1. Mn2CrGeS6 (space group R3): r2SCAN formation energy -0.72 eV per atom
2. YAG (Y3Al5O12) (space group Ia-3d): r2SCANh formation energy -3.61 eV per atom; vs experiment: formation enthalpy = -7177 kJ/mol (298 K, calorimetry)
3. Al6 Ge1 P8 Zn1 (space group Pmn2<sub>1</sub>, No. 31): r2SCAN formation energy -0.62 eV per atom
4. beryllium silver tin telluride (BeAg2SnTe4) (space group I-42m): HSE06 formation energy -0.26 eV per atom